DFT results

formula; space group; system; theory; remark; result; experimental value
BaAgFeF7; Cc; -; r2SCAN+U; -; "elastic constant (C44) 27.6 GPa; elastic constant (C55) 16.2 GPa; elastic constant (C66) 23.5 GPa; elastic constant (C15) 6.8 GPa; elastic constant (C25) 7.6 GPa; elastic constant (C35) 1.2 GPa"; -
CaNi2Sn2; P4/nmm, tetragonal; -; DFT-r2SCAN; -; density 6.66 g/cm³; -
body-centered tetragonal In (001)/rhombohedral BaSnF6 (10-10) interface; -; -; r2SCAN+rVV10; -; "shortest distance across 2.89 Å; interface dipole 0.02 eV"; -
Sc12Co5Sn; Immm; -; DFT-r2SCAN; -; "mean Bader basin volume (Sc) 14.0 Å³; mean Bader basin volume (Co) 26.0 Å³; mean Bader basin volume (Sn) 41.6 Å³"; -
Rh2WIn; P4/mmm, tetragonal; -; DFT-r2SCAN; -; states at the Fermi level 0.48 per eV per atom; -
4H-tin(IV) sulfide; P63mc, hexagonal; V_S, 2a site at x = 0, y = 0, z = 0.12, growth conditions giving the lowest defect formation energy; r2SCAN+rVV10 with HSE06 band edges; further charges may be stable; "formation energy with Fermi level at valence band top (charge +2) -1.01 eV; formation energy with Fermi level at valence band top (charge +1) 0.21 eV; formation energy with Fermi level at valence band top (charge 0) 1.55 eV"; -
LiTlNd2Mo4O16; C2/c; interstitial H, in the growth that favours it most; r2SCAN with HSE06 band edges; -; formation energy with Fermi level in mid gap 0.51 eV; -
Nb2AlC MAX phase; -; -; DFT-r2SCAN; -; phonon-limited resistivity at 300 K 16 μΩ cm; resistivity = 39 μΩ cm (295 K)
CaZr4O9; C2/m, monoclinic; -; DFT-r2SCAN; has imaginary modes; "most imaginary phonon frequency -113 cm-1; highest phonon frequency 739 cm-1; highest longitudinal phonon frequency at gamma 739 cm-1"; -
Ir3Au; R-3m, rhombohedral; -; OFR2; -; volume 15 Å³/atom; -
RuIrCuZn; F-43m, cubic; -; PET-OMat-S (machine-learned potential); without LO-TO splitting; top optical phonon 196 cm-1; -
Ag5TeO4; C2/m, monoclinic; -; DFT-r2SCAN; -; "field gradient Vzz (Te) -32.4 ×10²¹ V/m²; field gradient's asymmetry (Te) 0.35"; -
DyAgSb2; P4/nmm; -; DFT-r2SCAN; -; energy of formation -0.7 eV/atom; -
B1 lead sulphide; -; Cr_i, under the most favorable growth conditions for the defect; r2SCAN+rVV10 with HSE06 band edges; further charges may be stable; formation energy with Fermi level in mid gap 1.68 eV; -
Li2Zn2InGaP4; Pmm2, orthorhombic; temperature: 300; Boltzmann equation in r2SCAN; -; "mean lattice thermal conductivity in r2SCAN at 300 K 10.7 W/(m K); lattice thermal conductivity in its worst direction at 300 K by the Boltzmann equation in r2SCAN 8.40 W/(m K); ratio of the best direction's lattice thermal conductivity to the worst's at 300 K by the Boltzmann equation in r2SCAN 1.44; mean width of the phonons, as a share of their frequency, at 300 K by the Boltzmann equation in r2SCAN 1.84 %; share of the lattice thermal conductivity that is tunnelling between modes at 300 K by the Boltzmann equation in r2SCAN 1.29 %"; -
NbNiSi2; P4/nmm, tetragonal; -; PET-OMat-S (machine-learned potential); -; lowest optical phonon at the zone centre (negative if imaginary) 139.9 cm⁻¹; -
La4Mn3RuSi4; P-4m2, tetragonal; -; DFT-r2SCAN; metallic, and in good metals electrons carry most of the heat; "bulk over shear modulus 1.58; longitudinal sound speed 4.33 km/s; transverse sound speed 2.54 km/s; mean sound speed 2.81 km/s; Debye temperature 300 K; minimum lattice thermal conductivity 0.67 W/(m K)"; -
ScCrIr2Sb2; Pmn21, orthorhombic; -; DFT-r2SCAN; -; calculated band gap 0.0 eV; -
Hf4ZrC5; I4/m, tetragonal; -; r2SCAN with the coupling to phonons; -; Sommerfeld coefficient γ in r2SCAN 3.35 mJ/(mol K²); -
FeCoNiPt; Pmmm, orthorhombic; -; DFT-r2SCAN; -; "mean Bader charge (Fe) 0.66 e; mean Bader charge (Co) 0.29 e; mean Bader charge (Ni) 0.02 e; mean Bader charge (Pt) -0.98 e"; -
Ba5TeSe4; Immm, orthorhombic; -; DFT-HSE06; -; "calculated least direct gap 2.64 eV; calculated band gap with spin-orbit coupling 2.36 eV; calculated least direct gap with spin-orbit coupling 2.47 eV"; -
MgZr5Ru6; Immm, orthorhombic; -; DFT-r2SCAN; -; "shear modulus 87.4 GPa; Young's modulus 227 GPa; Poisson ratio 0.30; density 8.90 g/cm³; hydrostatic bulk modulus 185 GPa; universal anisotropy index 0.27"; -
WC-type tantalum mononitride; -; +1.5% equibiaxial strain in (10-10); DFT-PBEsol; -; lowest optical phonon at the zone centre (negative if imaginary) 497.9 cm⁻¹; -
C12H12BN8O4PbRe; P-1; -; r2SCAN+rVV10; -; "bulk over shear modulus 2.10; longitudinal sound speed 3.00 km/s; transverse sound speed 1.62 km/s; mean sound speed 1.81 km/s; Debye temperature 243 K; minimum lattice thermal conductivity 0.71 W/(m K)"; -